Computed values

At the r²SCAN level, silica (SiO₂) (P-62c) shows a calculated band gap of 6.30 eV. Experiment gives SiO2 (phase not stated) a band gap of 9.0 eV (300 K).
According to GW (G0W0 from r2SCAN), sodium hydrazinidoborane (NaBN₂H₆) (P2₁/c) has a calculated band gap of 7.75 eV.
At the HSE06 level, Mg₃MnO₄ (I4/mmm) (remark: not the ground state) shows a calculated band gap of 2.09 eV.
According to LC-ωPBE, IrRbS₂ (R-3m) has a calculated band gap of 7.66 eV.
At the HSE06 level, Al₂Au₆Cu (C2/m) shows a calculated band gap of 0.00 eV.
According to OFR2, ordered Hf₀.₅Zr₀.₅B₂ (P6/mmm) (-2% biaxial strain in the (10-10) plane) has a calculated band gap of 0.00 eV.
At the HSE06 level, CeK₂O₈P₂ (I4₁/amd) (on the r2SCAN structure) shows a calculated band gap of 3.10 eV. In the lab, CeK2O8P2 (P21/c) shows a band gap of 2.46 eV (optical absorption).
At the HSE06 level, Cr₃Ga₂V₃ (R32) shows a calculated band gap of 0.00 eV.